Calculated properties

| Crystal | Symmetry | System | Method | Remark | Result | lab value |
|---|---|---|---|---|---|---|
| Ge3La2S6 | R3m | - | HISS | - | D(E) averaged from about 0.4 eV below to about 0.4 eV above E$_{F}$ 0.207 states/eV per atom | - |
| SrZnSn3 | I4mm | - | r2SCAN | - | total DOS at the Fermi energy calculated with SOC 0.34 per eV per atom | - |
| MgCr$_{2}$O(PO$_{4}$)$_{2}$ | Pnma | - | r²SCAN+U | - | electric field gradient (EFG) V$_{zz}$ at magnesium nuclei 0.47 ×10²¹ V/m²; η$_{Q}$(Mg) 0.53; Mg quadrupolar coupling constant C$_{Q}$ (absolute value) 2.27 MHz; frequency of the uppermost Mg NQR line 0.648 MHz | - |
| Sc$_{2}$Te$_{3}$ | P2$_{1}$/m | temperature: 300 K | r²SCAN+rVV10 | - | cubic anharmonicity of the forces at classical thermal amplitudes as a percentage of the harmonic term 19; percentage of the inverse lifetime of heat-carrying phonons due to four-phonon collisions 5; percentage of κ$_{lat}$ carried by phonon coherences 3 | - |
| Ni$_{4}$TiGeO$_{8}$ | F$\bar{4}$3m | - | r2SCAN | - | theoretical density 5.67 g/cm^3; formation energy with respect to competing phases 0 meV/atom; cohesion energy 5.37 eV per atom | - |
| Imm2 SrSi6N8(100) on Fm-3m PbS(100) | - | - | r²SCAN+rVV10 | - | work per unit area to separate the interface into two free surfaces 1.16 J/m^2; shortest nearest-neighbour distance across the interface 2.15 Å; interface dipole potential step ΔV 1.02 eV | - |
| MoFe6Al5 | Immm | - | r2SCAN | - | 44 component of the elastic stiffness tensor in Voigt notation 105 GPa; 55 component of the elastic stiffness tensor in Voigt notation 23.2 GPa; 66 component of the elastic stiffness tensor in Voigt notation 105 GPa | - |
| WFe4Al5 | P4/mmm | - | r2SCAN | - | E$_{form}$ -0.18 eV per atom | - |
| SrTa$_{2}$O$_{6}$(100)/GdScO$_{3}$(100) interface | - | - | r²SCAN+rVV10 | - | work per unit area to separate the interface into two free surfaces 2.85 J/m^2; shortest nearest-neighbour distance across the interface 2.08 Å; interface dipole potential step ΔV 0.51 eV | - |
| arsenopyrite-type IrN$_{2}$ | - | - | r2SCAN | - | averaged LO-phonon energy E$_{LO}$ 76 meV | - |
| Ca$_{2}$Fe$_{2}$N$_{3}$ | C2/m | - | r2SCAN | - | 11 component of the elastic stiffness tensor in Voigt notation 197 GPa; 12 component of the elastic stiffness tensor in Voigt notation 67.4 GPa; 13 component of the elastic stiffness tensor in Voigt notation 63.9 GPa; 22 component of the elastic stiffness tensor in Voigt notation 186 GPa; 23 component of the elastic stiffness tensor in Voigt notation 80.7 GPa; 33 component of the elastic stiffness tensor in Voigt notation 226 GPa | - |
| PtPd$_{2}$Al | Fmmm | - | PBEsol | - | B$_{0}$ 204 GPa | - |
| Ni2PdAl3 | P4/mmm | - | r2SCAN | - | Ni 3d PDOS per atom integrated over occupied states 9.0; band center ε_3d − E$_{F}$ of occupied Ni states -2.36 eV; Pd 4d PDOS per atom integrated over occupied states 9.4; band center ε_4d − E$_{F}$ of occupied Pd states -4.19 eV; Al 3p PDOS per atom integrated over occupied states 2.3; band center ε_3p − E$_{F}$ of occupied Al states -4.50 eV | - |
| wurtzite GaN | - | fluorine–sulfur complex (F$_{\mathrm{i}}$–S$_{\mathrm{N}}$) | r2SCAN | the host may rearrange around S_N–F_i(+2) | metastable charge-state transition level (2+/+) referenced to the VBM 0.18 eV | - |
| C$_{4}$O$_{6}$ | P2$_{1}$/c | external pressure of 2 GPa | rVV10 | - | wavenumber of the lowest-lying optical phonon at the Brillouin zone centre (negative if imaginary) -135.9 cm-1 | - |
| NH4CsI2 | I41/amd | - | HSE06 | - | calculated band gap E$_{g}$ 4.74 eV | - |
| CaGa$_{2}$Al$_{6}$ | P4/mmm | - | r2SCAN | - | unscreened Drude plasma energy 6.75 eV; smallest eigenvalue of the unscreened plasma frequency tensor 4.40 eV; lowest plasmon excitation energy 14.55 eV; −ε′/ε″ (633 nm) 0.42; solar absorptance α$_{s}$ (opaque) 24 %; visible light transmission (VLT) through a 10 nm film 9 % | - |
| Zn$_{4}$Ta$_{2}$O$_{9}$ | P$\bar{3}$c1 | - | r2SCAN | - | elastic shear modulus 57 GPa; E 155 GPa | - |
| NaNCO | Cmcm | at 8 GPa | HSE06+D3 | - | calculated band gap E$_{g}$ 6.17 eV | - |
| rock-salt NpP | - | - | r2SCAN | - | average imaginary part of the interband relative permittivity (800–2500 nm) 12 | - |
| ordered In$_{0.5}$Al$_{0.5}$Sb | P$\bar{4}$m2 | silicon at the aluminum position (Si$_{\mathrm{Al}}$) | r²SCAN+rVV10 with HSE06 band edges | - | charge-state transition level (+/0) referenced to the VBM 1.05 eV; charge-state transition level (+/0) under the CBM 0.21 eV | - |
| CeRhSi | Pnma | - | r2SCAN | - | Si 3p PDOS per atom integrated over occupied states 2.6; silicon 3p band centre (filled states only, valence band top at zero) -3.22 eV | - |
| BaZnSnS$_{4}$ | Fdd2 | antimony at the tin position (Sb$_{\mathrm{Sn}}$), Wyckoff position 16b at (0.11, 0.38, 0.75) | HSE06 | - | charge-state transition level (+/0) referenced to the VBM 2.02 eV; charge-state transition level (+/0) under the CBM 1.39 eV; charge-state transition level (0/-) referenced to the VBM 2.20 eV; charge-state transition level (0/-) under the CBM 1.22 eV | - |
| Ti$_{7}$TaC$_{8}$ | Fm$\bar{3}$m | - | r2SCAN | - | DOS(E$_{F}$) 0.17 per eV per atom | - |
| Fr$_{2}$LiAsO$_{4}$ | Cmc2$_{1}$ | - | r2SCAN | - | nearest-neighbour bond length d(As–O) 1.70 Å; nearest-neighbour bond length d(Li–O) 1.93 Å; nearest-neighbour bond length d(Fr–O) 3.13 Å | - |
| VNi$_{14}$Zn | P4/mmm | - | r2SCAN | - | electric field gradient (EFG) V$_{zz}$ at vanadium nuclei -1.10 ×10²¹ V/m²; η$_{Q}$(V) 0.00; V quadrupolar coupling constant C$_{Q}$ (absolute value) 1.39 MHz; frequency of the uppermost V NQR line 0.297 MHz; electric field gradient (EFG) V$_{zz}$ at zinc nuclei 0.15 ×10²¹ V/m²; η$_{Q}$(Zn) 0.00 | - |
| Hf$_{4}$ZrCu | P4/mmm | - | r2SCAN | - | elastic shear modulus 48.5 GPa; E 127 GPa; negative ratio of transverse to axial strain 0.31; theoretical density 11.6 g/cm^3; bulk modulus under hydrostatic loading 109 GPa; universal anisotropy 0.57 | - |
| amorphous Si60Ca30Al10 oxide | - | - | r²SCAN with HSE06's shift | a learned potential made the glass | calculated Tauc optical gap 6.579 eV; n at 633 nm 1.585 | - |
| SrTeO$_{3}$ | C2 | - | r2SCAN | - | cell volume per atom 18.1 A^3/atom | volume 17.89 Å³/atom (295 K, diffraction) |
| Ba$_{4}$NiO$_{6}$ | R$\bar{3}$c | - | r²SCAN+U | - | frequency ω of the strongest infrared-active mode 157 cm-1; absolute infrared intensity of the most intense band 1931 km/mol; infrared intensity sum 6771 km/mol; largest ω$_{LO}$ among the polar modes 505 cm-1 | - |
| K$_{2}$MgSnS$_{4}$ | I$\bar{4}$2m | - | PBEsol | - | C13 8.62 GPa; C33 91.16 GPa; C44 10.82 GPa; ν$_{VRH}$ 0.256; aggregate compressional wave velocity V$_{P}$ 3.965 km s⁻¹; shear sound speed (polycrystalline) 2.272 km s⁻¹ | - |
| Tl$_{2}$CaUSe$_{4}$ | P2/m | - | HSE06 | - | calculated band gap E$_{g}$ 1.45 eV | - |